Computed values

According to MACE-MPA-0+D3(BJ) (machine-learned potential), monoclinic barium metaniobate (BaNb2O6) (C2/m, #12) has an atomic volume of 16 Å3/atom. When BaNb2O6 (P21/c) is measured, the volume is 13.86 Å³/atom (diffraction).
At the r²SCAN level, orthorhombic Sc3Mn4Ge4 (Immm, #71) shows an atomic volume of 17 Å3/atom.
According to r²SCAN, monoclinic Ba4Sr3MgGe4 (Pm, #6) (ε_biax = +0.75% in the (001) plane) has an atomic volume of 35 Å3/atom.
According to PBEsol, monoclinic BaSr2Cu6Al3 (C2/m, #12) has an atomic volume of 21 Å3/atom.
At the r²SCAN level, cubic Sr2ScRuO6 (Fm-3m, #225) shows an atomic volume of 13 Å3/atom.
According to HSE06, tetragonal Hf3B2 (P4/mbm, #127) has an atomic volume of 15 Å3/atom.
At the r²SCAN level, orthorhombic Bi2InS4 (Pbam, #55) shows an atomic volume of 25 Å3/atom.
According to PBEsol, Hg2Cd2Se3Te (Pm) (-0.75% biaxial strain in the (100) plane) has an atomic volume of 30 Å3/atom.
At the PBEsol level, tetragonal BaMgAsF (P4/nmm, #129) shows an atomic volume of 23 Å3/atom.
According to r²SCAN+rVV10, triclinic Ge4Se3S (P-1, #2) has an atomic volume of 23 Å3/atom.
According to MACE-MPA-0 (machine-learned potential), Sn (Fm-3m) has an atomic volume of 27 Å3/atom. Experiment gives Sn (I41/amd) a volume of 27.05 Å³/atom (diffraction).
According to r²SCAN, trigonal Fe7Ir2 (P-3m1, #164) has an atomic volume of 13 Å3/atom.